Calculated properties

formula; space group; system; experiment; functional; remark; result
Al5As2PSe3; Pmm2; at 600 kelvin; -; r²SCAN; -; "lattice component of thermal conductivity (κ_l) 6.3 W m-1 K-1; lattice thermal conductivity κ_pure of isotopically pure material 6.4 W m-1 K-1; κ_L at 100 nm grain size 3.9 W m-1 K-1; phonon thermal diffusivity D_ph 3.7 mm²/s; constant-volume heat capacity 1.70 MJ/(m³ K); heat-capacity-weighted anharmonic linewidth-to-frequency ratio in percent 1.4"
GaSe; C2/m; at 300 kelvin; GaSe (phase not stated): thermal conductivity 9 W/(m K) (in the basal plane); r²SCAN+rVV10; -; "lattice component of thermal conductivity (κ_l) 7.8 W m-1 K-1; lattice thermal conductivity κ_pure of isotopically pure material 8.0 W m-1 K-1; κ_L at 100 nm grain size 4.2 W m-1 K-1; phonon thermal diffusivity D_ph 4.9 mm²/s; constant-volume heat capacity 1.58 MJ/(m³ K); heat-capacity-weighted anharmonic linewidth-to-frequency ratio in percent 0.74"
Fe2Co3Ge; P-3m1; at 600 K; -; r²SCAN; "metallic, and in good metals electrons carry most of the heat; the lattice part leaves out scattering by electrons, so may be too high"; "lattice thermal conductivity along the a axis 14 W m-1 K-1; lattice thermal conductivity along [010] 14 W m-1 K-1; c-axis phonon thermal conductivity k_ph 14 W m-1 K-1"
K2NiF4-type K2ZnF4; -; at 300 kelvin; -; r²SCAN; -; "lattice thermal conductivity along the a axis 2.3 W m-1 K-1; lattice thermal conductivity along [010] 2.3 W m-1 K-1; c-axis phonon thermal conductivity k_ph 1.7 W m-1 K-1"
La3Au3Bi4; I-43d; at 300 kelvin; -; r²SCAN+rVV10; -; "lattice component of thermal conductivity (κ_l) 1.6 W m-1 K-1; lattice thermal conductivity κ_pure of isotopically pure material 1.6 W m-1 K-1; κ_L at 100 nm grain size 0.98 W m-1 K-1; phonon thermal diffusivity D_ph 1.1 mm²/s; constant-volume heat capacity 1.48 MJ/(m³ K); heat-capacity-weighted anharmonic linewidth-to-frequency ratio in percent 1.4"
HfS2; P21/m; at 600 kelvin; -; r²SCAN; -; "lattice thermal conductivity along the a axis 2.8 W m-1 K-1; lattice thermal conductivity along [010] 4.7 W m-1 K-1; c-axis phonon thermal conductivity k_ph 5.1 W m-1 K-1"
CaZnF4; I41/a; at 300 kelvin; -; r²SCAN; -; "lattice thermal conductivity along the a axis 2.4 W m-1 K-1; lattice thermal conductivity along [010] 2.4 W m-1 K-1; c-axis phonon thermal conductivity k_ph 1.7 W m-1 K-1"
Ba2ZnS3; Pnma; at 300 kelvin; -; r²SCAN+rVV10; -; "lattice thermal conductivity along the a axis 1.7 W m-1 K-1; lattice thermal conductivity along [010] 2.6 W m-1 K-1; c-axis phonon thermal conductivity k_ph 1.7 W m-1 K-1"
Ba3MgSb2O9; P-3m1; at 600 K; -; r²SCAN; -; "lattice component of thermal conductivity (κ_l) 2.9 W m-1 K-1; lattice thermal conductivity κ_pure of isotopically pure material 2.9 W m-1 K-1; κ_L at 100 nm grain size 2.3 W m-1 K-1; phonon thermal diffusivity D_ph 1.0 mm²/s; constant-volume heat capacity 2.86 MJ/(m³ K); heat-capacity-weighted anharmonic linewidth-to-frequency ratio in percent 4.6"
RbBe2(BO3)F2; R32; at 300 kelvin; -; r²SCAN; -; "lattice thermal conductivity along the a axis 4.5 W m-1 K-1; lattice thermal conductivity along [010] 4.5 W m-1 K-1; c-axis phonon thermal conductivity k_ph 1.3 W m-1 K-1"
La2ZrSe5; Pnma; at 300 K; -; r²SCAN+rVV10; -; "lattice thermal conductivity along the a axis 1.2 W m-1 K-1; lattice thermal conductivity along [010] 2.0 W m-1 K-1; c-axis phonon thermal conductivity k_ph 1.8 W m-1 K-1"
In2Ga3P3S3; Pmm2; at 300 K; -; r²SCAN; -; "lattice component of thermal conductivity (κ_l) 7.2 W m-1 K-1; lattice thermal conductivity κ_pure of isotopically pure material 7.4 W m-1 K-1; κ_L at 100 nm grain size 4.5 W m-1 K-1; phonon thermal diffusivity D_ph 4.5 mm²/s; constant-volume heat capacity 1.59 MJ/(m³ K); heat-capacity-weighted anharmonic linewidth-to-frequency ratio in percent 1.4"
LaAg2O4; C2/c; at 300 kelvin; -; r²SCAN; -; "lattice thermal conductivity along the a axis 11 W m-1 K-1; lattice thermal conductivity along [010] 11 W m-1 K-1; c-axis phonon thermal conductivity k_ph 11 W m-1 K-1"
BiIn2Se4; Imma; at 300 kelvin; -; r²SCAN+rVV10; "metallic, and in good metals electrons carry most of the heat; the lattice part leaves out scattering by electrons, so may be too high"; "lattice thermal conductivity along the a axis 0.75 W m-1 K-1; lattice thermal conductivity along [010] 0.79 W m-1 K-1; c-axis phonon thermal conductivity k_ph 0.69 W m-1 K-1"
BiMg2IrO8; Cmmm; at 300 K; -; r²SCAN; -; "lattice component of thermal conductivity (κ_l) 13 W m-1 K-1; lattice thermal conductivity κ_pure of isotopically pure material 13 W m-1 K-1; κ_L at 100 nm grain size 7.5 W m-1 K-1; phonon thermal diffusivity D_ph 4.8 mm²/s; constant-volume heat capacity 2.67 MJ/(m³ K); heat-capacity-weighted anharmonic linewidth-to-frequency ratio in percent 1.5"
PdAlCr4S8; I-4m2; at 600 kelvin; -; r²SCAN; -; "lattice component of thermal conductivity (κ_l) 4.3 W m-1 K-1; lattice thermal conductivity κ_pure of isotopically pure material 4.3 W m-1 K-1; κ_L at 100 nm grain size 2.7 W m-1 K-1; phonon thermal diffusivity D_ph 1.9 mm²/s; constant-volume heat capacity 2.25 MJ/(m³ K); heat-capacity-weighted anharmonic linewidth-to-frequency ratio in percent 1.6"
Cs4Mn3Cl10; I4/mmm; at 300 kelvin; -; r²SCAN+U+rVV10; -; "lattice component of thermal conductivity (κ_l) 0.95 W m-1 K-1; lattice thermal conductivity κ_pure of isotopically pure material 0.95 W m-1 K-1; κ_L at 100 nm grain size 0.84 W m-1 K-1; phonon thermal diffusivity D_ph 0.67 mm²/s; constant-volume heat capacity 1.41 MJ/(m³ K); heat-capacity-weighted anharmonic linewidth-to-frequency ratio in percent 5.8"
GeO2; Pna21; at 300 kelvin; GeO2 (P42/mnm): thermal conductivity 52.9 W/(m K) (film, 1100 nm, along c, 300 K, time-domain thermoreflectance); r²SCAN; -; "lattice component of thermal conductivity (κ_l) 6.9 W m-1 K-1; lattice thermal conductivity κ_pure of isotopically pure material 7.0 W m-1 K-1; κ_L at 100 nm grain size 4.9 W m-1 K-1; phonon thermal diffusivity D_ph 3.7 mm²/s; constant-volume heat capacity 1.88 MJ/(m³ K); heat-capacity-weighted anharmonic linewidth-to-frequency ratio in percent 1.9"
danburite (CaSi2B2O8); -; at 600 kelvin; -; r²SCAN; -; "lattice thermal conductivity along the a axis 4.1 W m-1 K-1; lattice thermal conductivity along [010] 4.0 W m-1 K-1; c-axis phonon thermal conductivity k_ph 3.6 W m-1 K-1"
SrMnPtO6; P312; at 300 kelvin; -; r²SCAN; -; "lattice component of thermal conductivity (κ_l) 6.1 W m-1 K-1; lattice thermal conductivity κ_pure of isotopically pure material 6.2 W m-1 K-1; κ_L at 100 nm grain size 4.5 W m-1 K-1; phonon thermal diffusivity D_ph 2.6 mm²/s; constant-volume heat capacity 2.36 MJ/(m³ K); heat-capacity-weighted anharmonic linewidth-to-frequency ratio in percent 1.4"
Cu2CrSe4; I-42m; at 600 kelvin; -; r²SCAN+rVV10; -; "lattice component of thermal conductivity (κ_l) 2.1 W m-1 K-1; lattice thermal conductivity κ_pure of isotopically pure material 2.1 W m-1 K-1; κ_L at 100 nm grain size 1.6 W m-1 K-1; phonon thermal diffusivity D_ph 1.1 mm²/s; constant-volume heat capacity 1.86 MJ/(m³ K); heat-capacity-weighted anharmonic linewidth-to-frequency ratio in percent 3.6"
TiGeTe6; C2/m; at 600 kelvin; -; r²SCAN+rVV10; -; "lattice component of thermal conductivity (κ_l) 0.85 W m-1 K-1; lattice thermal conductivity κ_pure of isotopically pure material 0.86 W m-1 K-1; κ_L at 100 nm grain size 0.72 W m-1 K-1; phonon thermal diffusivity D_ph 0.62 mm²/s; constant-volume heat capacity 1.38 MJ/(m³ K); heat-capacity-weighted anharmonic linewidth-to-frequency ratio in percent 4.8"
wurtzite-stannite Cu2ZnSnS4; -; at 300 kelvin; Cu2ZnSnS4 (I-4): thermal conductivity 5.1 W/(m K) (single crystal, 295 K, 3-omega method); r²SCAN; -; "lattice component of thermal conductivity (κ_l) 9.0 W m-1 K-1; lattice thermal conductivity κ_pure of isotopically pure material 9.1 W m-1 K-1; κ_L at 100 nm grain size 3.6 W m-1 K-1; phonon thermal diffusivity D_ph 4.7 mm²/s; constant-volume heat capacity 1.91 MJ/(m³ K); heat-capacity-weighted anharmonic linewidth-to-frequency ratio in percent 2.0"
ZnSiP; Cm; at 600 kelvin; -; r²SCAN+rVV10; -; "lattice component of thermal conductivity (κ_l) 5.0 W m-1 K-1; lattice thermal conductivity κ_pure of isotopically pure material 5.1 W m-1 K-1; κ_L at 100 nm grain size 4.3 W m-1 K-1; phonon thermal diffusivity D_ph 2.4 mm²/s; constant-volume heat capacity 2.11 MJ/(m³ K); heat-capacity-weighted anharmonic linewidth-to-frequency ratio in percent 3.1"